Computed values

[hybrid DFT (HSE06)] monoclinic BaMo2O4(PO4)2 (P2_1/c): calculated band gap = 4.5 eV
[hybrid DFT (HSE06)] BeCu2SiS4 (Amm2): calculated band gap = 1.2 eV
[hybrid DFT (HSE06)] C15H15BrO3 (P21): calculated band gap = 4.2 eV
[DFT (r2SCAN)] hexagonal CrNi6Rh (P-6m2): calculated band gap = 0.0 eV
[DFT (LDA)] orthorhombic AgCNS (Pnnm), (001) biaxial strain, ε = +1.5%: calculated band gap = 2.0 eV [experimental value: AgCNS (C2/c): band gap 3.4 eV (powder, nanostructure, diffuse reflectance)]
[TM] trigonal Ba2SrAl2SnO9 (P-3m1), (0001) biaxial strain, ε = +2.25%: calculated band gap = 0.0 eV
[hybrid DFT (HSE06)] cubic NbIrSi (F-43m), in the unit cell of NbIrGe: calculated band gap = 1.2 eV
[HSE06+D3] trigonal HgB2C8N8 (P-3m1), under an applied pressure of 1.5 GPa: calculated band gap = 6.3 eV
[hybrid DFT (HSE06)] monoclinic CsCoBr3 (C2/m): calculated band gap = 3.9 eV
[hybrid DFT (HSE06)] rhombohedral antimony(III) sulfide (R-3m): calculated band gap = 0.7 eV [experimental value: Sb2S3 (orthorhombic, Pnma): band gap 1.72 eV (298 K, direct)]
[AM05] cubic Sc3SnO (Pm-3m): calculated band gap = 0.0 eV
[hybrid DFT (HSE06)] (Sb0.9585Cr0.0415)2S3 (Pnma), chemically disordered alloy: calculated band gap = 1.7 eV
[HISS] tetragonal RuNi2Zn3 (P4/mmm): calculated band gap = 0.0 eV
[B3PW91] monoclinic MgSnP2O8 (C2/m): calculated band gap = 5.2 eV
[hybrid DFT (HSE06)] orthorhombic ZrNiSi (Pnma): calculated band gap = 0.0 eV
[DFT (r2SCAN)] tetragonal Co5B2P (I4/mcm): calculated band gap = 0.0 eV
[hybrid DFT (HSE06)] cubic NaBaMnTaO6 (F-43m): calculated band gap = 2.6 eV
[evGW0@r²SCAN] Na3In2GaO6 (P-31m), -2% uniaxial strain along [0001]: calculated band gap = 4.4 eV
[hybrid DFT (HSE06)] trigonal BaMgHgBi2 (P3m1): calculated band gap = 0.0 eV
[GFN1-xTB (tight binding)] B2PAs (Pmc21), -1.2% biaxial strain in the (001) plane: calculated band gap = 2.2 eV
[hybrid DFT (HSE06)] tetragonal BaAg6Se4 (I4/mmm): calculated band gap = 0.2 eV
[DFT (LDA)] tetragonal BaMgW2O8 (I-4m2): calculated band gap = 3.8 eV
[HISS] tetragonal FePt2Hg (P4/mmm): calculated band gap = 0.0 eV
[HSE12s] hcp lanthanum: calculated band gap = 0.0 eV [experimental value: La (Fm-3m): band gap 0 eV (a metal, no gap)]